Reported measurements

composition & method & conventional cell volume [Å³] \\
\hline
Al2ErGe2 (Al2CaSi2 type, P-3m1, Z = 1, X-ray powder Rietveld) & experiment & 100.8 \\
VOCl (orthorhombic layered oxyhalide (FeOCl type), Pmmn, Z = 2) & experiment & 98.67 \\
YB2 (P6/mmm, 3 atoms per cell, diffraction) & experiment & 35.95 \\
CaSc2O4 (Pnma, 28 atoms per cell, diffraction) & experiment & 341.5 \\
TbScO3 (orthorhombic perovskite, Pnma, 20 atoms per cell, Pnma setting, powder X-ray diffraction) & experiment & 247.8 \\
C5H6MnN2O6 (P21/c, Z = 4, 293 K, diffraction) & experiment & 788 \\
LaTe (Fm-3m, 8 atoms per cell, diffraction) & experiment & 266.6 \\
ThV2H4O9 (P-1, 32 atoms per cell, 296 K, diffraction) & experiment & 378.1 \\
GdC2 (α, tetragonal CaC2 type, I4/mmm, 6 atoms per cell) & experiment & 86.74 \\
SrB2F8 (Pbca, Z = 8, 200 K, diffraction) & experiment & 1048 \\
NO2 (Im-3, Z = 12, 100 K, diffraction) & experiment & 466 \\
AsPd3 (I-4, Z = 8, X-ray diffraction) & experiment & 479.7 \\